Simulation summary

Formula, Space group, System, experiment, Theory, Remark, Result
SrAg2Au2, I4/mmm, -, -, DFT-r2SCAN, -, theoretical density 10.22 g/cm³; mean NN distance 2.860 Å; unit cell dimension a 4.181 Å; c lattice constant 12.96 Å; Au-site bond length averaged over the 5 nearest neighbours 2.794 Å
chopinite trimagnesium phosphate, P2_1/c, -, "static permittivity = 5.9 (polycrystal, 96.51% dense, dielectric measurement at 1 MHz)", DFT-r2SCAN, -, low-frequency dielectric constant 5.9
Ba3In2P4, C2/c, "In on Ba's site, site 4e at 0 0.1 0.25", -, r2SCAN+rVV10 with HSE06 band edges, further charges may be stable, "zero-phonon line for electron capture in charge state 0 1.01 eV; dFC (electron capture, initial charge state 0) 0.33 eV; average phonon energy ⟨ħω⟩ for electron trapping at a defect of charge 0 21 meV; lower limit of the Huang-Rhys parameter for electron capture at q = 0 15.3; classical energy barrier to non-radiative electron capture by the defect in charge state 0 0.36 eV; emission maximum assuming radiative electron capture by a center of charge 0 0.68 eV"
Ba15Cu8VO24, C2, -, -, r2SCAN+U, -, net magnetization 0.02 Bohr magnetons per atom